Calculated properties

B2CS (#122) by r²SCAN + SOC -> thermoelectric power of the undoped crystal at 900 K with density-of-states scattering -31 μV K⁻¹
γ-AlH3 by r²SCAN -> computed smallest direct band-gap energy E_g,dir 4.01 eV; vs measured: AlH3 (R-3c): optical gap = 3.72 eV (powder, UV-vis diffuse reflectance absorption edge)
Cd2ZnSeTe2 (I-4m2) by r²SCAN -> computed smallest direct gap 1.083 eV
Sr3La4O9 (#9) by r²SCAN -> b-axis electron effective mass 2.4 m₀, conduction-band effective mass at 5° from [101] 2.4 m₀, conduction-band effective mass at 4° from [10−1] 3.3 m₀
Sr6Zn2Al (Immm) by r²SCAN -> plasma energy 1.91 eV, v_F,rms 2.90 ×10⁵ m/s, ρ_0 × λ 42.1 ×10⁻¹⁶ Ω m², minimum plasma frequency 1.76 eV, maximum plasma frequency 2.06 eV, resistivity × MFP along the best axis 39.9 ×10⁻¹⁶ Ω m²
Er(IO3)3 (#14) by r²SCAN -> shear elastic modulus 22.7 GPa, Young's modulus 50.8 GPa, Poisson's ratio (μ) 0.12, ρ_calc 5.82 g/cm^3, bulk modulus of elasticity 19.4 GPa, A_U 1.5; vs measured: Er(IO3)3 (phase not stated): density = 5.95 g/cm³ (calculated X-ray density)
RuS2(100) [Pa-3] on a Ba2ZnO3(001) [C2/c] substrate by r²SCAN+rVV10 -> interfacial work of separation 0.852 J/m², closest atomic contact across the interface 2.14 Å, interface dipole potential step ΔV 1.47 eV
TlAgScCl5 (#15) by r²SCAN+rVV10 -> Tl 6s orbital occupancy per atom 2.0, VBM-referenced center of mass of the occupied Tl 6s partial DOS -3.18 eV, Tl 6p orbital occupancy per atom 0.7, Ag 4d orbital occupancy per atom 9.9, VBM-referenced center of mass of the occupied Ag 4d partial DOS -1.71 eV, Sc 3d orbital occupancy per atom 1.5
Ba3Al2Ge4 (#12) by r²SCAN -> maximum ρλ over the transport axes 659 ×10⁻¹⁶ Ω m²
KBa2SbO5 (Immm) by r²SCAN (remark: without LO-TO splitting) -> ω_max(Γ) 618 1/cm
SrAgIn2Ge (I4mm) by PBEsol -> c-axis resistivity–mean free path product 80.28 10⁻¹⁶ Ω m²
Sc2Ti2N3 (#12) by r²SCAN -> unscreened plasma energy of the conduction electrons 2.65 eV, lowest unscreened intraband plasma energy over electric-field directions 2.19 eV, lowest bulk plasmon energy 13.57 eV, opaque-surface solar absorptance α_sol 50 %, daylight transmission at 10 nm thickness 31 %, hyperbolic bandwidth 0.00 eV
AgBiS2 (#166), Bi-site vacancy, defect formation energy minimized over growth conditions by r²SCAN with HSE06 band edges -> defect formation energy at mid-gap 0.23 eV
BaSnS3 (#62), for T = 600 K by r²SCAN+rVV10 -> κ_L ∥ a (within one 100 nm grain) 0.94 W/(m·K), b-axis κ_ph within one 100 nm crystallite 1.6 W/(m·K), grain-interior phonon thermal conductivity parallel to c at 100 nm grain size 0.95 W/(m·K)
Y3Ni2Ge3 (#63), (1 0 0) facet, Y3Ni2Ge3 termination above Y3Ni2Ge3 by r²SCAN -> outward shift δz of outer Y atoms with respect to mid-slab -0.04 Å, outward shift δz of outer Ni atoms with respect to mid-slab -0.18 Å
AuAgS4 (P2/c) by PET-OMat-S (machine-learned potential) -> atomic volume 22 A^3/atom
antiperovskite Na3OCl, O on the Cl site, defect formation energy minimized over growth conditions by r²SCAN with HSE06 band edges -> defect formation energy at mid-gap 0.83 eV
RuB2–β-Ga2O3(100) interface by r²SCAN with HSE06 band edges (remark: this method failed its lab check) -> Schottky barrier to the conduction band 0.23 eV, Schottky barrier to the valence band 3.96 eV
V5Ru6Ir (#71) by r²SCAN -> average QTAIM atomic volume of V 9.1 Å3, average QTAIM atomic volume of Ru 16.5 Å3, average QTAIM atomic volume of Ir 17.4 Å3
YAlH6 (R-3m) by r²SCAN+rVV10 -> K_0 79 GPa
InCmS3 (#26) by r²SCAN -> computed smallest direct band-gap energy E_g,dir 1.83 eV
LaI2 (#139) by r²SCAN+rVV10 -> maximum ρλ over the transport axes 495 ×10⁻¹⁶ Ω m²
CsGdSiS4 (#19), for T = 600 K by r²SCAN+rVV10 -> median velocity of phonons carrying heat along the best-conducting direction 1.2 km/s, median relaxation time τ of the heat carriers in the direction of maximum thermal conductivity 3.8 ps
Ca2SiO4 (Pbam) by r²SCAN -> ΔH_f -3.0 eV atom⁻¹; vs measured: Ca2SiO4 (monoclinic, P21/c): formation enthalpy = -2308 kJ/mol